[r2SCAN0] PbV2O6 (P-31m): calculated band gap = 1.96 eV [experiment: PbV2O6 (Pnma): band gap = 2.6 eV]
[DFT (PBEsol)] Ni3Al3Si (R-3m): bulk modulus = 160 GPa
[r2SCAN meta-GGA] Ti2TaO2N (P3121), (11-20) surface: surface energy = 2.21 J/m²
[r2SCAN meta-GGA] Ba2Pd6InAl (C2/m): states at the Fermi level per eV per atom of its element (Ba 5d) = 0.18, states at the Fermi level per eV per atom of its element (Pd 4d) = 0.12, states at the Fermi level per eV per atom of its element (In 5s) = 0.030, states at the Fermi level per eV per atom of its element (In 5p) = 0.52, states at the Fermi level per eV per atom of its element (Al 3p) = 0.49
[r2SCAN meta-GGA] Mg4RhGa (C2/c): reflectance (450 nm) = 66 %, reflectance (550 nm) = 71 %, reflectance (633 nm) = 72 %, reflectance (650 nm) = 72 %
[r2SCAN+rVV10] Ti3VSe8 (R-3m): net magnetic moment = 0.00 μB per atom
[r2SCAN shifted to the HSE06 gap] AcBiO4 (I41/a): calculated onset above band gap = 0.04 eV, onset of direct absorption at 10 per μm = 3.21 eV, direct absorption at 589 nm = 0.00 per μm, efficiency of an ideal solar cell 0.5 μm thick by direct absorption = 8.6 %
[r2SCAN meta-GGA] FePt6Ag (P4/mmm): permittivity at 633 nm (ε1) = -18, permittivity at 633 nm (ε2) = 28
[r2SCAN+rVV10] cubic TmIn3 (100)/tetragonal niobium dioxide (101) interface (remark: this method failed a lab check: work of separation): work of separation = 1.49 J/m²
[r2SCAN+U] Ba3Fe2InO8 (P-3m1): bulk over shear modulus = 2.09, longitudinal sound speed = 5.18 km/s, transverse sound speed = 2.80 km/s, mean sound speed = 3.12 km/s, Debye temperature = 370 K, minimum lattice thermal conductivity = 0.95 W/(m K)
[HSE06 hybrid DFT] HfMn2Ga4 (Immm): density of states within about 0.2 eV of the Fermi level = 0.388 states/eV per atom, spin polarisation near the Fermi level = -36.41 %, largest spin moment on one atom = 4.131 μB
[r2SCAN meta-GGA] Nb2Co2Zn (P4/mbm): field gradient Vzz (Nb) = 6.15 ×10²¹ V/m², field gradient's asymmetry (Nb) = 0.80, quadrupole coupling size (Nb) = 47.6 MHz, highest NQR line (Nb) = 7.50 MHz, field gradient Vzz (Co) = 5.45 ×10²¹ V/m², field gradient's asymmetry (Co) = 0.07
[r2SCAN meta-GGA] Rb3ScNb2O8 (P-3m1): electrons per atom (filled shells, Rb 4p) = 6.0, band centre from the valence band top (filled shells, Rb 4p) = -8.72 eV, electrons per atom (filled shells, Sc 3d) = 1.1, band centre from the valence band top (filled shells, Sc 3d) = -2.34 eV, electrons per atom (filled shells, Nb 4d) = 2.8, band centre from the valence band top (filled shells, Nb 4d) = -2.61 eV
[r2SCAN0] hcp Tc (P63/mmc): Debye temperature = 471 K [experiment: Debye temperature = 411 K (A3)]
[r2SCAN+rVV10] GaAlP2S8 (P222): field gradient Vzz (Ga) = -3.24 ×10²¹ V/m², field gradient's asymmetry (Ga) = 0.61, quadrupole coupling size (Ga) = 13.4 MHz, highest NQR line (Ga) = 7.11 MHz, field gradient Vzz (Al) = -1.25 ×10²¹ V/m², field gradient's asymmetry (Al) = 0.39
[BEEF-vdW] WMo3S7Te (P3m1): hole mass (harmonic mean over directions) = 1.278 m_e
[r2SCAN meta-GGA] InB4O7 (Pmn21): energy above hull = 76 meV/atom, cohesive energy = 6.25 eV/atom, density = 4.44 g/cm³
[Boltzmann equation in r2SCAN, with Lu's mass set to 88.9] LiLuFeH6 (F-43m), temperature: 300, mass of: Lu, mass: 88.9: share of the lattice thermal conductivity that is tunnelling between modes at 300 K by the Boltzmann equation in r2SCAN, with one element's mass changed = 2.00 %, share of the heat-carrying phonons' scattering that is by four-phonon collisions at 300 K by the Boltzmann equation in r2SCAN, with one element's mass changed = 12.0 %, free path beyond which half of the heat is carried at 300 K by the Boltzmann equation in r2SCAN, with one element's mass changed = 37.1 nm, lattice thermal conductivity along a at 300 K by the Boltzmann equation in r2SCAN, with one element's mass changed = 7.45 W/(m K), lattice thermal conductivity along b at 300 K by the Boltzmann equation in r2SCAN, with one element's mass changed = 7.45 W/(m K), lattice thermal conductivity along c at 300 K by the Boltzmann equation in r2SCAN, with one element's mass changed = 7.45 W/(m K)
[r2SCAN+rVV10 shifted to the HSE06 gap] Rb2NaBi (P63/mmc): refractive index at 589 nm (across c) = 3.06, refractive index at 589 nm (along c) = 3.20
[EAM (force field)] CuAuAg3 (C2/c): shear modulus (Hill average) = 37.11 GPa, Young's modulus (Hill average) = 101.3 GPa, highest zone-centre vibration of the computed cell = 188.8 cm⁻¹, Poisson's ratio (Hill average) = 0.364, longitudinal speed of sound in a polycrystal = 3.791 km/s, transverse speed of sound in a polycrystal = 1.752 km/s
[r2SCAN+U] Ag7FeF12 (R-3): bulk modulus = 60 GPa
[r2SCAN meta-GGA] La2Ir4AlSi3 (P-4m2): volume = 17.8 Å³ per atom
[HSE06+BSE] R-Nb2O5 (C2/m), +2% biaxial strain in the (010) plane: binding energy of the lowest direct exciton = 0.980 eV, refractive index at 589 nm with excitons = 2.205 [experiment: unstrained Nb2O5 (B, C2/c): refractive index = 2.64 (at 632.8 nm)]
[r2SCAN meta-GGA] La12Co6Ga (Im-3): density = 6.67 g/cm³, energy above competing phases = 75 meV/atom, cohesive energy = 4.18 eV/atom, states at Fermi level = 0.81 per eV per atom